AlBN2 in P-4m2 / GW (G0W0 from PBE) / calculated band-gap energy: 4.03 eV
orthorhombic FGeHO in P212121 / r2SCAN+D4 / calculated band-gap energy: 3.22 eV
Ba7Hf6TiO21 in R-3 / r2SCAN / volumetric mass density: 8.01 g/cc / E_compound − E_competing phases: 4 meV/atom / cohesive energy per atom: 6.95 eV per atom
triclinic Na4O5Te in P-1 / PBE / volumetric mass density: 3.88 g/cc / E_compound − E_competing phases: -66 meV/atom / cohesive energy per atom: 3.75 eV per atom
BeCrF4 in C2/c / r2SCAN+U+rVV10 (remark: the magnetic order is undecided) / maximum magnetic moment on an individual atom: 3.06 μ_B / net magnetization: 0.62 T / energy change from FM to the most stable non-FM ordering: 0.0 meV per magnetic atom
cubic H3Hf in Pm-3n / r2SCAN / mean atomic volume: 6.8 A^3/atom
ThOs2Al in R-3m / r2SCAN (remark: the magnetic order is undecided) / magnetic moment: 0.32 μB per atom
trigonal CSi in P3m1, (0001) biaxial strain, ε = +0.75% / PBEsol / shear modulus (VRH average): 165.1 GPa / VRH Young's modulus: 386.8 GPa / elastic stiffness c11: 459.4 GPa / elastic stiffness c12: 76.29 GPa / elastic stiffness c13: 50.76 GPa [expt.: unstrained CSi (phase not stated): shear modulus 165 GPa, Young's modulus 430 GPa]
hexagonal AlBa2PtSi2 in P-6m2 / r2SCAN / volumetric mass density: 5.72 g/cc / E_compound − E_competing phases: 94 meV/atom / Fermi-level density of states: 0.35 per eV per atom
orthorhombic P2Th in Pnma / r2SCAN+rVV10 / transport spin polarization (negative if minority spins dominate): 0.0 % / r.m.s. velocity on the Fermi surface: 3.04 10⁵ m/s / min. plasma freq. over all directions: 0.74 eV / ρλ product: 144.5 10⁻¹⁶ Ω m² / resistivity–mean free path product along the most favorable axis: 104.2 10⁻¹⁶ Ω m² / worst-axis ρλ product: 246.7 10⁻¹⁶ Ω m²
trigonal GePt3Sn2Ti3 in P3m1 / r2SCAN / magnetic moment: 0.00 μB per atom
orthorhombic BiPtSb in Pca21 / r2SCAN+rVV10 / magnetic moment: 0.00 μB per atom
cubic AlAs, uniaxially strained by -0.8% along [001] / revPBE / strain energy per atom: 0.347 meV/atom / longitudinal stress in uniaxial tension (+) or compression (−): -0.577 GPa
LiNi2MnO4 in Cmce / r2SCAN+U / volumetric mass density: 5.59 g/cc / E_compound − E_competing phases: 4 meV/atom
2H-SSeW, 2D sheet, layer number N = 1 / HSE06 / calculated minimum vertical band gap: 2.185 eV [expt.: SSeW (alloy, P63/mmc): optical gap 1.77 eV (1 layer, micro-photoluminescence peak)]
hexagonal ReTc3Y2 in P63/mmc / r2SCAN / formation enthalpy: -0.18 eV per atom
vaesite (NiS2) / PBE / magnetic moment: 0.00 μB per atom
VTcCl4F2 in C2/m / r2SCAN+U / maximum magnetic moment on an individual atom: 2.03 μ_B / net magnetization: 0.00 T / energy change from FM to the most stable non-FM ordering: -139 meV per magnetic atom
Sc2HfSe3S in Amm2 / r2SCAN+rVV10 / mean atomic volume: 21.6 A^3/atom
CaIrSi3 in I4mm / PW91 / near-Fermi-level density of states (DOS, window half-width ≈ 0.2 eV): 0.374 states/eV per atom
monoclinic Li4Mo3O11 in C2 / HSE06 / calculated Eg (direct): 5.50 eV
hexagonal Be3Co2IrTh3 in P-62m / r2SCAN / formation enthalpy: -0.27 eV per atom
rock-salt CaTe / PBEsol / volumetric mass density: 4.472 g/cc / mean nearest-neighbor separation: 3.146 Å / cell length a: 6.292 Å / mean distance d_avg of the 6 nearest atoms from the Ca site: 3.146 Å [expt.: density 4.33 g/cm³ (B1), a = 6.35 Å (NaCl type, 298 K)]
triclinic Hg2I2Te2Zn in P1 / DD-r2SCANH with spin-orbit coupling / calculated band-gap energy: 2.14 eV
orthorhombic LaNO3W in Ima2 / r2SCAN / volumetric mass density: 6.47 g/cc / E_compound − E_competing phases: 43 meV/atom / cohesive energy per atom: 6.73 eV per atom
orthorhombic AlCSc in Cmcm / r2SCAN / phonon-limited resistivity at room temperature along the most conductive direction (r2SCAN): 12.01 μΩ-cm / maximum-to-minimum directional resistivity ratio from the r²SCAN functional: 2.64 / r2SCAN electron-phonon resistivity at 77 K in the Ziman approximation: 1.14 μΩ-cm / r2SCAN phonon-limited TCR at room temperature: 0.48 % per K / τ_Drude (300 K, r2SCAN): 35.0 fs / Drude plasma frequency calculated with r2SCAN: 2.64 eV
cubic AgCuSn in F-43m / revPBE (remark: without LO-TO splitting) / highest Γ-point phonon frequency: 175 cm⁻¹
Ge2STe in Cm, -3% biaxial strain in the (100) plane / PBE (remark: doubtful: the gap is so narrow that the bands may be inverted) / CBM effective mass: 0.20 m0
orthorhombic AlGaPSb in Pmm2 / PET-OMat-S (machine-learned potential) / shear modulus (VRH average): 35.83 GPa / VRH Young's modulus: 89.37 GPa / ν_VRH: 0.247 / empirical Vickers hardness estimate: 5.411 GPa / aggregate compressional wave velocity VP: 5.096 km s⁻¹ / transverse acoustic velocity vT in polycrystalline form: 2.954 km s⁻¹
trigonal K2Pb7 in P-3m1 / r2SCAN / magnetic moment: 0.00 μB per atom
MnO(H2AsO4)(OH) in P21 / r2SCAN+rVV10 (remark: the magnetic order is undecided) / magnetic moment: 0.27 μB per atom
trigonal C6I2Se2Sr3 in P-3m1 / r2SCAN+rVV10 / mean atomic volume: 22.9 A^3/atom